Simulation summary

According to DFT-HSE06, Ra3Tc2O7 (space group I4/mmm) has a computed energy gap of 2.69 eV.
In the lab, Ba3Ta2Se9 (P21/c) shows a band gap of 1.6 eV (monoclinic Ba3TM2Se9 type, powder, 298 K, UV-vis diffuse reflectance). According to DFT-HSE06, Ba3Ta2Se9 (space group P21/c) (on the r2SCAN+rVV10 structure) has a computed energy gap of 1.92 eV.
According to r2SCAN+U, Mg2Mn3O8 (space group P63mc) has a computed energy gap of 1.81 eV.
According to mBEEF, a (101)-oriented slab of TaIr (thickness ≈ 11 Å, indexed as {210} in the underlying cubic cell, Rh substituted for the outermost Ir) has a computed energy gap of 0.00 eV.
At the DFT-HSE06 level, BaMgAs2 (space group Fmm2) shows a computed energy gap of 0.00 eV.
At the DFT-HSE06 level, NH4AlCl4 (space group I41/a) shows a computed energy gap of 6.72 eV.
At the DFT-HSE06 level, ordered AcSb0.5As0.5 (space group R-3m) shows a computed energy gap of 0.13 eV.
According to HSE06+D3(BJ), SiTeS4 (space group P2/m) has a computed energy gap of 0.69 eV.
According to DFT-HSE06, Zr3Mo3C4 (space group C2) has a computed energy gap of 0.00 eV.
At the DFT-HSE06 level, Ba3La2(CO3)5F2 (space group C2/m) shows a computed energy gap of 6.39 eV.
According to DFT-HSE06, LiVOsSi (space group F-43m) has a computed energy gap of 0.95 eV.
At the DFT-HSE06 level, VCo5Pt6 (space group Immm) shows a computed energy gap of 0.00 eV.
According to HSE06+D3, HgTeSe2 (space group P21) has a computed energy gap of 1.53 eV.
At the DFT-r2SCAN level, La2Fe2MnRhSi4 (space group C222) (remark: doubtful: the cell isn't fully relaxed) shows a computed energy gap of 0.00 eV.
At the DFT-HSE06 level, Sr6Te5 (space group C2/m) shows a computed energy gap of 0.60 eV.
At the DFT-HSE06 level, the (001) surface of Tl2HgBr4 (space group C2/m) (7.4 Å film) shows a computed energy gap of 3.49 eV.
In experiments on bulk CaTl3 (Pm-3m), the band gap is 0 eV (a metal, no gap). At the DFT-HSE06 level, a (311)-oriented CaTl3 surface (space group Pm-3m) (8.6 Å slab) shows a computed energy gap of 0.00 eV.
According to HSE12, Rb2ZnHgF6 (space group Fm-3m) has a computed energy gap of 4.33 eV.
At the DFT-HSE06 level, Mn3FeS6 (space group R-3) shows a computed energy gap of 0.00 eV.
According to DFT-r2SCAN, MgNb2O4 (space group Pnnm) has a computed energy gap of 1.63 eV.
At the DFT-HSE06 level, La2MgSnO6 (space group P21/c) shows a computed energy gap of 5.81 eV.
According to DFT-HSE06, LuSc2S3 (space group P-3m1) has a computed energy gap of 0.00 eV.
According to DFT-HSE06, K3NpO2F5 (space group I41/a) has a computed energy gap of 3.99 eV.
At the DFT-HSE06 level, MgLaNO (space group P4/mmm) shows a computed energy gap of 1.21 eV.